{"formula": "hexagonal CrNiAs", "sg": "P-62m", "xc": "PBE", "net magnetic moment μ [μB/atom]": 0.99, "experiment": "saturation moment per atom = 0.3713 μB (powder, 4.2 K, SQUID magnetometry)"}
{"formula": "Cs3Rh6Bi2As4", "sg": "I4mm", "xc": "r2SCAN", "net magnetic moment μ [μB/atom]": 0.00}
{"formula": "orthorhombic NbOF3 (niobium oxytrifluoride)", "sg": "Imm2", "xc": "r2SCAN+rVV10", "net magnetic moment μ [μB/atom]": 0.00}
{"formula": "hexagonal HfBe5", "sg": "P6/mmm", "xc": "r2SCAN", "net magnetic moment μ [μB/atom]": 0.00}